r2SCAN gives In2Au8Mg (C2/m, No. 12) an interband ε2 (0.5 eV) of 118, an interband ε2 (0.75 eV) of 74, an interband ε2 (1 eV) of 44, an interband ε2 (1.25 eV) of 28, an interband ε2 (1.5 eV) of 23 and an interband ε2 (2 eV) of 14. r2SCAN+rVV10 shifted to the HSE06 gap gives C2H6N2O (P212121, No. 19) an onset of direct absorption at 1 per μm of 6.08 eV, a computed onset above band gap of 0.02 eV, an onset of direct absorption at 10 per μm of 6.09 eV, a direct absorption at 589 nm of 0.00 per μm and an efficiency of an ideal solar cell 0.5 μm thick by direct absorption of 0.0 %. WC predicts that V2HfSiC4 (P3m1, No. 156) (keeping the HfCr2SiC4 lattice) has a density of states within about 0.2 eV of the Fermi level of 0.619 states/eV per atom. r2SCAN gives Pt3Nb2Ta (Pmma, No. 51) a colour CIELAB (L*) of 83, a colour CIELAB (a*) of -2, a colour CIELAB (b*) of 7 and a colour CIELAB (C*) of 7. OFR2 predicts that Ir2Ca3B (C2/c, No. 15) has a density of states within about 0.4 eV of the Fermi level of 0.453 states/eV per atom. r2SCAN gives AgLa3SiS7 (P63, No. 173) a volume of 23.1 Å³/atom. As measured, AgLa3SiS7 (P63) has a volume of 22.67 Å³/atom (293 K, diffraction). r2SCAN with HSE06 band edges gives Zr on Sc's site in Sc3GaO6 (R-3) (in the growth that favours it most) (remark: further charges may be stable) a formation energy with Fermi level in mid gap of -0.25 eV. r2SCAN + SOC predicts that HgP2 (P63/mmc, No. 194) (remark: The undoped crystal's own electrons and holes change the coefficient by 10 μV/K or more up to 10¹⁹ per cm³ at 600 K and up to 10²⁰ at 900 K, and the second set's often at heavier doping and lower temperature too. Those values, of which some even have their sign reversed, hang on the gap, and on giving electrons and holes the same relaxation time. r2SCAN usually makes a gap too narrow. HSE06 gives these bands a gap of 0.27 eV) has a undoped conductivity over relaxation time (a, 300 K) of 0.0027 ×10¹⁸ per Ω m s, a undoped conductivity over relaxation time (a, 600 K) of 0.29 ×10¹⁸ per Ω m s, a undoped conductivity over relaxation time (a, 900 K) of 2.1 ×10¹⁸ per Ω m s, a undoped conductivity over relaxation time (c, 300 K) of 0.0031 ×10¹⁸ per Ω m s, a undoped conductivity over relaxation time (c, 600 K) of 0.29 ×10¹⁸ per Ω m s and a undoped conductivity over relaxation time (c, 900 K) of 1.9 ×10¹⁸ per Ω m s. r2SCAN+U shifted to the HSE06 gap predicts that SnMnF6 (Fm-3m, No. 225) has an onset of direct absorption at 10 per μm of 5.44 eV, a direct absorption at 589 nm of 0.00 per μm and an efficiency of an ideal solar cell 0.5 μm thick by direct absorption of 0.0 %. r2SCAN + SOC gives conduction electrons in hexagonal ZrBaSe3 (remark: The undoped crystal's own electrons and holes change the coefficient by 10 μV/K or more up to 10¹⁹ per cm³ at 300 K, up to 10²⁰ at 600 K and up to 10²⁰ at 900 K, and the second set's often at heavier doping and lower temperature too. Those values, of which some even have their sign reversed, hang on the gap, and on giving electrons and holes the same relaxation time. r2SCAN can close a real gap. HSE06 gives these bands a gap of 0.02 eV) a Seebeck coefficient at 300 K (doping 1e+18 per cm³) of 19 μV/K, a Seebeck coefficient at 300 K (doping 1e+19 per cm³) of -45 μV/K, a Seebeck coefficient at 300 K (doping 1e+20 per cm³) of -116 μV/K and a Seebeck coefficient at 300 K (doping 1e+21 per cm³) of -29 μV/K. r2SCAN with HSE06 band edges predicts that an indium monovacancy in TaInSr2O6 (P21/c, No. 14) (growth conditions giving the lowest defect formation energy) has a formation energy with Fermi level at valence band top (charge +1) of 3.56 eV, a formation energy with Fermi level at valence band top (charge 0) of 5.09 eV, a formation energy with Fermi level at valence band top (charge -2) of 7.85 eV and a formation energy with Fermi level at valence band top (charge -3) of 9.31 eV. the study of a defect in HSE06 (with r2SCAN+rVV10's lattice and size correction) predicts that Cd on In's site in In7Te10 (R32) has a defect's donor level by HSE06, below the conduction-band bottom of 1.14 eV, a defect's acceptor level by HSE06, above the valence-band top of 0.64 eV and a defect's deepest level by HSE06, from the nearer band edge of 0.64 eV.